DFT results

Q: What does PBEsol+DMFT give for Ru<sub>9</sub>Mo (space group P-6m2)?
A: The Sommerfeld constant is 21.78 mJ/(mol K²).

Q: What does r2SCAN+rVV10 give for La<sub>4</sub>As<sub>2</sub>Cl<sub>3</sub> (space group P-3m1)?
A: The E above hull is 4 meV/atom, the atomisation energy per atom is 5.15 eV atom⁻¹, the electronic DOS g(E<sub>F</sub>) is 0.47 per eV per atom, the γ<sub>bare</sub> is 9.99 mJ/(mol K²) and the ρ<sub>calc</sub> is 5.24 g cm⁻³.

Q: What does DFT (r2SCAN) give for Li<sub>3</sub>TaO<sub>4</sub> (space group P2/c)?
A: The heat capacity C<sub>v</sub> at 50 K is 14.4 J/(mol K), the heat capacity C<sub>v</sub> at 100 K is 49.6 J/(mol K), the heat capacity C<sub>v</sub> at 200 K is 115.2 J/(mol K), the heat capacity C<sub>v</sub> at 298 K is 149.6 J/(mol K), the heat capacity C<sub>v</sub> at 600 K is 184.0 J/(mol K) and the heat capacity C<sub>v</sub> at 1000 K is 193.6 J/(mol K).

Q: What does PBEsol+DMFT give for Cs<sub>2</sub>NiRhS<sub>4</sub> (space group P2/c) (2 + 2 superlattice)?
A: The Sommerfeld constant is 35.176 mJ/(mol K²).

Task: estimate the PBEsol+DMFT result for Mo<sub>3</sub>S<sub>2</sub>Se<sub>4</sub> (space group P-3m1).
Answer: Sommerfeld constant 8.307 mJ/(mol K²)

Q: What does PBEsol+DMFT give for NiSi (space group I4<sub>1</sub>/amd)?
A: The Sommerfeld constant is 2.714 mJ/(mol K²).
In the lab, NiSi (Pnma) shows a Sommerfeld coefficient of 1.73 mJ/(mol K²).

Q: What does DFT (r2SCAN) give for VWCo<sub>6</sub> (space group P-6m2)?
A: The E above hull is 74 meV/atom, the atomisation energy per atom is 5.09 eV atom⁻¹, the electronic DOS g(E<sub>F</sub>) is 0.28 per eV per atom, the γ<sub>bare</sub> is 5.20 mJ/(mol K²), the ρ<sub>calc</sub> is 11.05 g cm⁻³ and the spin-orbit-corrected formation energy per atom is 0.035 eV atom⁻¹.

Q: What does PBEsol+DMFT give for NbWMoS<sub>6</sub> (space group P3m1) (-3% uniaxial strain along [11-20]) (remark: doubtful: differences from other cells or methods may come from unequal k-meshes, smearings or other settings)?
A: The Sommerfeld constant is 6.741 mJ/(mol K²).

Task: estimate the DFT (r2SCAN) result for A15 V<sub>3</sub>Rh.
Answer: electron–phonon coupling constant λ 0.28, share of the total EPC constant due to the three lowest-frequency phonon branches 10 %, superconducting transition temperature 0.00 K, T<sub>c</sub> (anisotropic) 0.00 K, phonon-enhanced Sommerfeld coefficient 5.8 mJ/(K² mol of formula units) and spin-summed Fermi-level DOS 0.48 per eV per atom
As measured, it has a superconducting temperature of 0.38 K (A15) and a Sommerfeld coefficient of 10.04 mJ/(mol K²).

Task: estimate the DFT (r2SCAN) result for VRhGe (space group P4/nmm).
Answer: E above hull 36 meV/atom, atomisation energy per atom 5.15 eV atom⁻¹, electronic DOS g(E<sub>F</sub>) 0.30 per eV per atom, γ<sub>bare</sub> 2.10 mJ/(mol K²) and ρ<sub>calc</sub> 8.85 g cm⁻³

Task: estimate the DFT (r2SCAN) result for LaIr2Si2 (space group I4/mmm).
Answer: entropy of lattice vibrations at 50 K 13.0 J/(mol K), entropy of lattice vibrations at 100 K 47.0 J/(mol K), entropy of lattice vibrations at 200 K 105.5 J/(mol K), entropy of lattice vibrations at 298 K 148.0 J/(mol K), entropy of lattice vibrations at 600 K 230.5 J/(mol K) and entropy of lattice vibrations at 1000 K 293.0 J/(mol K)

Q: What does PBEsol+DMFT give for Sc<sub>3</sub>CoNiPt (space group I4/mmm)?
A: The Sommerfeld constant is 15.048 mJ/(mol K²).

Task: estimate the DFT (r2SCAN) result for Sc3NbMn8 (space group P1).
Answer: E above hull 22 meV/atom, atomisation energy per atom 3.79 eV atom⁻¹, electronic DOS g(E<sub>F</sub>) 0.85 per eV per atom, γ<sub>bare</sub> 24.1 mJ/(mol K²) and ρ<sub>calc</sub> 5.65 g cm⁻³

Q: What does DFT (r2SCAN) give for Y<sub>2</sub>Sc<sub>2</sub>Ge<sub>2</sub>O (space group I4/mmm)?
A: The E above hull is 0.0 meV/atom, the atomisation energy per atom is 5.49 eV atom⁻¹, the electronic DOS g(E<sub>F</sub>) is 0.35 per eV per atom, the γ<sub>bare</sub> is 5.81 mJ/(mol K²) and the ρ<sub>calc</sub> is 5.13 g cm⁻³.

Q: What does DFT (r2SCAN) give for La<sub>4</sub>RuSi (space group C2/c)?
A: The E above hull is 61 meV/atom, the atomisation energy per atom is 4.88 eV atom⁻¹, the electronic DOS g(E<sub>F</sub>) is 0.70 per eV per atom, the γ<sub>bare</sub> is 9.84 mJ/(mol K²) and the ρ<sub>calc</sub> is 6.45 g cm⁻³.

Task: estimate the PBEsol+DMFT result for TiCrAlC (space group P-6m2).
Answer: Sommerfeld constant 8.912 mJ/(mol K²)

Task: estimate the DFT (r2SCAN) result for Sc<sub>5</sub>Ir<sub>4</sub>Cu (space group P4/mmm).
Answer: E above hull 6 meV/atom, atomisation energy per atom 6.22 eV atom⁻¹, electronic DOS g(E<sub>F</sub>) 0.30 per eV per atom, γ<sub>bare</sub> 7.0 mJ/(mol K²), ρ<sub>calc</sub> 10.53 g cm⁻³ and spin-orbit-corrected formation energy per atom -0.948 eV atom⁻¹

Q: What does DFT (r2SCAN) give for NdOs<sub>4</sub>Sb<sub>12</sub> (space group Im-3) (remark: 4f levels left out)?
A: The E above hull is 0.0 meV/atom, the electronic DOS g(E<sub>F</sub>) is 0.59 per eV per atom, the γ<sub>bare</sub> is 23.5 mJ/(mol K²), the ρ<sub>calc</sub> is 9.58 g cm⁻³ and the spin-orbit-corrected formation energy per atom is -0.221 eV atom⁻¹.
Experiment gives it a Sommerfeld coefficient of 520 mJ/(mol K²).

Q: What does DFT (r2SCAN) give for La<sub>3</sub>Ir<sub>2</sub>Ga<sub>4</sub> (space group C2/m)?
A: The E above hull is 42 meV/atom, the atomisation energy per atom is 4.95 eV atom⁻¹, the electronic DOS g(E<sub>F</sub>) is 0.62 per eV per atom, the γ<sub>bare</sub> is 13.14 mJ/(mol K²), the ρ<sub>calc</sub> is 8.82 g cm⁻³ and the spin-orbit-corrected formation energy per atom is -0.792 eV atom⁻¹.

Q: What does DFT (r2SCAN) give for PdGa<sub>3</sub>Sn (space group P2<sub>1</sub>/m)?
A: The E above hull is 99 meV/atom, the atomisation energy per atom is 3.35 eV atom⁻¹, the electronic DOS g(E<sub>F</sub>) is 0.31 per eV per atom, the γ<sub>bare</sub> is 3.65 mJ/(mol K²), the ρ<sub>calc</sub> is 7.76 g cm⁻³ and the spin-orbit-corrected formation energy per atom is -0.177 eV atom⁻¹.

Task: estimate the DFT (r2SCAN) result for Sr<sub>3</sub>EuRhO<sub>6</sub> (space group R-3c).
Answer: heat capacity C<sub>v</sub> at 50 K 43 J/(mol K), heat capacity C<sub>v</sub> at 100 K 112 J/(mol K), heat capacity C<sub>v</sub> at 200 K 195 J/(mol K), heat capacity C<sub>v</sub> at 298 K 231 J/(mol K), heat capacity C<sub>v</sub> at 600 K 262 J/(mol K) and heat capacity C<sub>v</sub> at 1000 K 270 J/(mol K)

Q: What does r2SCAN+rVV10 give for amorphous Zr<sub>0.5</sub>Bi<sub>0.3</sub>Ti<sub>0.2</sub>O<sub>x</sub> (remark: a learned potential made the glass)?
A: The S<sub>vib</sub>(300 K) is 2.59 k_B per atom and the zero-point vibrational energy (ZPVE) is 63.9 meV/atom.

Task: estimate the r2SCAN+rVV10 result for La<sub>6</sub>P<sub>5</sub>Te (space group C2/m).
Answer: E above hull 4 meV/atom, atomisation energy per atom 5.66 eV atom⁻¹, electronic DOS g(E<sub>F</sub>) 0.21 per eV per atom, γ<sub>bare</sub> 5.9 mJ/(mol K²), ρ<sub>calc</sub> 5.40 g cm⁻³ and spin-orbit-corrected formation energy per atom -1.857 eV atom⁻¹

Q: What does DFT (r2SCAN) give for NbPtGa<sub>2</sub> (space group P4/mmm)?
A: The E above hull is 122 meV/atom, the atomisation energy per atom is 4.95 eV atom⁻¹, the electronic DOS g(E<sub>F</sub>) is 0.47 per eV per atom, the γ<sub>bare</sub> is 4.44 mJ/(mol K²), the ρ<sub>calc</sub> is 11.39 g cm⁻³ and the spin-orbit-corrected formation energy per atom is -0.487 eV atom⁻¹.